HSE06 predicts that HfFeGa5 [P4/mmm] (-3.6% uniaxial strain along [100], other dimensions held) has a calculated electronic band gap of 0.00 eV.

r²SCAN+U gives Ag2NiScF7 [Imm2] a calculated electronic band gap of 2.44 eV.

SG4 gives Cs3KGaI5 [P1, no. 1] a calculated electronic band gap of 3.24 eV.

HSE06 gives Cs4NdAc3S8 [R-3m, no. 166] (remark: 4f levels left out) a calculated electronic band gap of 3.40 eV.

r2SCAN predicts that Sr2Ni2CP2 [C2/m, no. 12] has a calculated electronic band gap of 0.00 eV.

HSE06 gives Ga2Si2O7 [C2/m] a calculated electronic band gap of 5.74 eV.

LDA gives Al3P2Sb [I-4m2, no. 119] (+2% biaxial strain in the (001) plane) a calculated electronic band gap of 0.97 eV.

HSE06 gives Cs2GdHoSe4 [P-3m1, no. 164] (remark: 4f levels left out) a calculated electronic band gap of 2.65 eV.

HISS predicts that Pb4SnS4Se [R-3m, no. 166] (-2% biaxial strain in the (0001) plane) has a calculated electronic band gap of 0.30 eV.

HSE06 gives AuNiIn [F-43m, no. 216] a calculated electronic band gap of 0.00 eV.

HSE06 predicts that Zn2SbTi3O8 [R-3m, no. 166] (+1% biaxial strain in the (10-10) plane) has a calculated electronic band gap of 0.00 eV.

HSE06 predicts that Bi2In3O4F7 [P2/c] has a calculated electronic band gap of 3.74 eV.

HSE06 predicts that NdAsS [Pnma, no. 62] (remark: 4f levels left out) has a calculated electronic band gap of 0.00 eV.

HSE06 gives Nb5Pt [P-1, no. 2] a calculated electronic band gap of 0.00 eV.

HSE06 gives Pd2TeSe3 [C2/m, no. 12] a calculated electronic band gap of 0.00 eV.

GW (G0W0@PBE) gives GaAl3As2P2 [Pm] a calculated electronic band gap of 1.95 eV.

Experiment gives NbON (P21/c) a band gap of 2.1 eV (film). GW (G0W0@r²SCAN) predicts that baddeleyite-type niobium oxynitride has a calculated electronic band gap of 2.49 eV.

HSE06 predicts that calcium thiosilicate [Ama2, no. 40] has a calculated electronic band gap of 4.19 eV.

Experimentally, HfO2 (phase not stated) has a band gap of 5.6 eV (approximate, gate dielectric). r2SCAN gives rutile hafnium oxide [P42/mnm, no. 136] a calculated electronic band gap of 4.53 eV.

HSE06 gives Ag4HgGe2S7 [Cc] a calculated electronic band gap of 1.63 eV.

HSE06 gives Rb3PaNp2Se6 [C2/m] a calculated electronic band gap of 0.00 eV.

HSE06 predicts that Zn3Al2S6 [C2, no. 5] has a calculated electronic band gap of 3.89 eV.

HSE06 predicts that Ca2BiBr [R-3m, no. 166] (+2% uniaxial strain along [0001]) has a calculated electronic band gap of 1.11 eV.

HSE06 predicts that CsRb2HgH5 [I4/mcm, no. 140] has a calculated electronic band gap of 3.84 eV.

HSE06 predicts that lanthanum yttrium oxide [R-3, no. 148] (at 3 GPa) has a calculated electronic band gap of 5.55 eV.

HSE06 gives La3MnFe8 [R3m, no. 160] a calculated electronic band gap of 0.00 eV.

rev-vdW-DF2 predicts that LiH2N [P-421m, no. 113] has a calculated electronic band gap of 3.45 eV.

PBEsol predicts that PdNiGe [P4/nmm] (+1.5% biaxial strain in the (110) plane, other dimensions held) has a calculated electronic band gap of 0.00 eV.

In the lab, AgInS2 (I-42d) shows a band gap of 1.87 eV (chalcopyrite, direct). HSE06 gives chalcopyrite AgInS2 [I-42d] a calculated electronic band gap of 1.47 eV.

LDA gives TiSe [Pnma] a calculated electronic band gap of 0.00 eV.

r2SCAN predicts that TiPdZnAl [F-43m, no. 216] has a calculated electronic band gap of 0.00 eV.

r2SCAN predicts that MgIr2O6 [P321, no. 150] has a calculated electronic band gap of 0.00 eV.